DFT results

Q: What does DFT (r2SCAN) give for BaMgIrAl2 (P4/mmm)?
A: The reflectivity at 450 nm is 46 %, the reflectivity at 550 nm is 45 %, the reflectivity at 633 nm is 41 % and the reflectivity at 650 nm is 41 %.

Q: What does DFT (r2SCAN) give for monoclinic MgP4O11 (P2_1/c)?
A: The mean Bader effective charge QB of Mg is 1.80 e, the mean Bader effective charge QB of P is 3.88 e and the mean Bader effective charge QB of O is -1.58 e.

Q: What does PBEsol+D3 give for Au2CuSbSe4 (I-42m)?
A: The calculated Eg is 0.0 eV.

Task: estimate the r2SCAN shifted to the HSE06 gap result for rhombohedral TiPu3Rb2O12 (R-3m).
Answer: calculated absorption onset relative to the band gap 0.02 eV, energy at which direct absorption first reaches 10 per micrometre 2.28 eV, coefficient of direct absorption for 589 nm light 0.00 per μm and ideal solar cell efficiency η (thickness L = 0.5 μm, direct absorption) 16.6 %

Task: estimate the DFT (PBEsol) result for cubic RuBa2LiO6 (Fm-3m).
Answer: formation energy per atom -2.0 eV atom⁻¹

Q: What does DFT (r2SCAN) give for triclinic Nb6Li5O18 (01-1) (P1) (remark: may be polar)?
A: The γ_surf is 1.0 J m⁻².

Task: estimate the RS-DDH result for post-perovskite MgGeO3 (Cmcm).
Answer: calculated Eg 5.5 eV
As measured, MgGeO3 (Pbca) has an optical gap of 5.68 eV (polycrystal, 295 K, diffuse reflectance).

Task: estimate the DFT (PBE) result for rock-salt RbI.
Answer: volume 53 Å³/atom
Measurements on it find a volume of 49.47 Å³/atom (diffraction).

Q: What does DFT (r2SCAN) give for monoclinic NaKTeO4 (P2_1/m)?
A: The hole effective mass along the b axis is 5.2 m₀.

Q: What does DFT (r2SCAN) give for tetragonal PdSrF4 (I4/mcm)?
A: The Sr-site Vzz is 5.12 ×10²¹ V/m², the EFG asymmetry parameter η at the Sr site is 0.00, the magnitude of e²qQ/h at the Sr site is 37.8 MHz, the highest pure quadrupole resonance frequency of strontium is 6.30 MHz, the F-site Vzz is 13.1 ×10²¹ V/m² and the EFG asymmetry parameter η at the F site is 0.24.

Task: estimate the DD-RSH-CAM result for a Mg-on-Os antisite in hexagonal Os2Mg4LiH13 (P6_3/mmc).
Answer: (0/2+) CTL above the VBM 3.21 eV and (0/2+) CTL below the CBM 2.59 eV

Task: estimate the r2SCAN with HSE06 band edges result for a missing O atom in beta-V2Zn2O7 (Wyckoff position 2c at (0, 0, 0.5)) (remark: further charges may be stable; The perfect crystal gains by a distortion that a defect or a carrier set off in another calculation, so it is probably unstable at 0 K, and these numbers are for the undistorted form).
Answer: zero-phonon line energy E_ZPL for capture of a hole by the defect with charge +1 3.36 eV, reorganisation energy λ for hole capture by a centre of charge +1 1.27 eV, average vibrational quantum for hole capture by a center of charge +1 60 meV, Huang–Rhys factor (lower bound) for hole capture in the +1 charge state 21.2, classical nonradiative hole-trapping barrier (defect charge +1 before capture) 0.87 eV and emission peak energy for radiative hole capture in charge state +1 2.10 eV

Task: estimate the DFT (r2SCAN) result for tetragonal Ir6VTi (P4/mmm).
Answer: interband imaginary permittivity ε″ at 0.5 eV 40, interband imaginary permittivity ε″ at 0.75 eV 36, interband imaginary permittivity ε″ at 1 eV 39, interband imaginary permittivity ε″ at 1.25 eV 52, interband imaginary permittivity ε″ at 1.5 eV 47 and interband imaginary permittivity ε″ at 2 eV 47

Q: What does DFT (r2SCAN) give for SrCu10In (Pmmm)?
A: The D(EF) is 0.34 per eV per atom.

Task: estimate the r2SCAN with HSE06 band edges result for Pm incorporated on the Ca sublattice in cubic In2CaO4 (Fd-3m) (at the defect's most favorable μ limit) (remark: further charges may be stable).
Answer: defect formation energy ΔHD,q (q = +1, EF = EV) -2.72 eV

Q: What does DFT (r2SCAN) give for MgIr2Ga (P4/mmm)?
A: The dip position in the reflection spectrum is 720 nm and the R at the reflectance dip is 41 %.

Task: estimate the hybrid DFT (HSE06) result for orthorhombic HfPbO3 (Ima2).
Answer: calculated Eg 3.2 eV
Experiment gives HfPbO3 (perovskite, Pbam) a band gap of 3.4 eV (optical measurement).

Task: estimate the r2SCAN with HSE06 band edges result for Cl on O's site in Zr3O3N2 (Cm) (site 2a at 0.9 0 0.55, in the growth that favours it most).
Answer: defect formation energy ΔHD,q (q = 0, EF = EV) 2.25 eV and defect formation energy ΔHD,q (q = -1, EF = EV) 5.84 eV

Task: estimate the hybrid DFT (HSE06) result for cubic AlScYIn (F-43m) (remark: without LO-TO splitting).
Answer: ω_max(Γ) 231 1/cm

Task: estimate the G0W0 from r2SCAN, plus r2SCAN's shift by spin-orbit coupling result for orthorhombic Bi2Sr2O5 (Pnma) (r2SCAN-optimized structure).
Answer: calculated Eg (direct) 3.98 eV

Q: What does hybrid DFT (HSE06) give for Nd incorporated on the In sublattice in tetragonal AlInCu2Te4 (I-4) (remark: 4f levels left out)?
A: The (2-/0) CTL above the VBM is 1.54 eV and the (2-/0) CTL below the CBM is 0.01 eV.

Task: estimate the r2SCAN shifted to the HSE06 gap result for orthorhombic KClO2 (Cmcm).
Answer: a-axis refractive index at 589 nm 1.82, refractive index for 589 nm light polarised parallel to the b-axis 1.61 and refractive index n in the crystallographic c direction at λ = 589 nm 1.49

Q: What does DFT (r2SCAN) give for orthorhombic ScCuSe2 (Pnma)?
A: The calculated Eg is 1.1 eV.

Task: estimate the DFT (PBEsol) result for orthorhombic Ni3FeMn4 (Fmm2) (remark: doubtful).
Answer: crystal density 9.138 g cm⁻³, mean nearest-neighbor separation 2.399 angstrom, cell length a 4.900 angstrom, unit-cell parameter b 7.814 angstrom, cell length c 8.575 angstrom and mean Fe–neighbor distance (12 nearest neighbors) 2.433 angstrom